PBE predicts that cubic barium stannate (space group Pm-3m, No. 221) has a ρ of 6.93 g/cm3, an energy above the lowest-energy combination of other phases of -7 meV/atom and a cohesive energy of 5.05 eV atom⁻¹. As measured, it has a density of 7.24 g/cm³.
r2SCAN predicts that rhombohedral Co9P (cobalt phosphide) (space group R32, No. 155) has a net magnetic moment μ of 1.56 μB per atom.
r2SCAN predicts that the (211) L12 GaPt3 surface has a γ_surf of 1.78 J m-2.
PBEsol gives cubic cesium potassium antimonide (compare: elements) a V0 (PBEsol) of 38.96 Å3/atom and an E_f (PBEsol) of -0.420 eV atom⁻¹.
PBEsol+DMFT at 600 K with a fixed double counting predicts that orthorhombic Hf-Mn-Fe compound Hf4Mn5Fe3 (space group Amm2, No. 38) (double counting: fixed, kelvin: 600) has a magnetic-ion character at the poorer band edge in DMFT, set to 0 if gapless or if a wide band determines the gap of 0.0 %.
r2SCAN gives BaCu6As2 (space group P4/mmm) a formation energy per atom of -0.33 eV atom⁻¹.
PBEsol predicts that trigonal Nb9C8 (niobium carbide) (space group P-31m, No. 162) has a formation energy per atom of -0.66 eV atom⁻¹.
PBEsol gives antifluorite rubidium sulfide a bulk modulus of 18 GPa.
PBE+D3(BJ)+SOC gives cubic perovskite cesium germanium bromide (on the lattice of CsCdBr3) (remark: doubtful: the gap is so narrow that the bands may be inverted) an electron effective mass m* of 0.06 m_e.
rev-vdW-DF2 gives trigonal SbTeI (antimony telluroiodide) (space group P3m1, No. 156) a cell volume per atom of 36.2 Å3/atom. As measured, SbTeI (C2/m) has a volume of 34.63 Å³/atom (diffraction).
WC predicts that L12 Pd3Sc (space group Pm-3m, No. 221) has a DOS near EF (about ±0.2 eV) of 0.663 states/eV per atom and a Fermi-surface average of vF of 3.687 10⁵ m/s.
r2SCAN+rVV10 gives rhombohedral LiErSe2 (lithium erbium selenide) (space group R-3m, No. 166) a cell volume per atom of 22.3 Å3/atom.
PBEsol predicts that tetragonal Ta3HfC4 (tantalum hafnium carbide) (space group I4/mmm, No. 139) has a cell volume per atom of 11.2 Å3/atom.
PBEsol gives KYSe2 (space group R-3m) a Debye temperature derived from elastic moduli of 264.4 K.
r2SCAN gives B3 zinc oxide a cell volume per atom of 11.9 Å3/atom. Experiment gives ZnO (P63mc) a volume of 11.90 Å³/atom (293 K, diffraction).
r2SCAN gives rhombohedral Ba2BiNbO6 (barium bismuth niobium oxide) (space group R-3, No. 148) a Fröhlich polaron mass for electrons of 0.880 m_e, a Fröhlich electron–LO-phonon coupling constant α for the conduction band of 2.06, a large electron polaron binding energy of 145.5 meV, an average LO phonon energy of 69 meV and an optical dielectric constant entering the Fröhlich polaron model of 5.48.
PBE+D3(BJ) predicts that a free-standing 2D crystal of ZrCl (zirconium monochloride) (two layers, parallel, Cl over Cl) (remark: doubtful) has a DOS near EF (about ±0.2 eV) of 0.244 states/eV per atom.
r2SCAN+U predicts that monoclinic VMo3O6 (vanadium molybdenum oxide) (space group Pc, No. 7) has a cell volume per atom of 11.6 Å3/atom.
r2SCAN+rVV10 gives trigonal AlSiCN (space group P3m1, No. 156) a formation energy per atom of -0.96 eV atom⁻¹.
RPBE gives tausonite (strontium titanate) (-1.5% biaxial strain in the (111) plane) (remark: doubtful) a direction-averaged hole mass mh (harmonic mean) of 1.173 m_e.
PBE predicts that monoclinic In5GaAs6 (indium gallium arsenide) (space group Cm, No. 8) has a formation energy per atom of -0.25 eV atom⁻¹.
PBE predicts that monoclinic Sc-Pt compound Sc5Pt2 (space group C2/c, No. 15) has a cell volume per atom of 22.0 Å3/atom.
PBE gives orthorhombic Ca-Au-Zn compound CaAuZn (space group Pnma, No. 62) a G-modulus of 15.5 GPa and a Young's modulus of 43 GPa.
PBE predicts that cubic Ti-Sn compound Ti3Sn (space group Pm-3n, No. 223) has a G-modulus of 33 GPa and a Young's modulus of 91 GPa.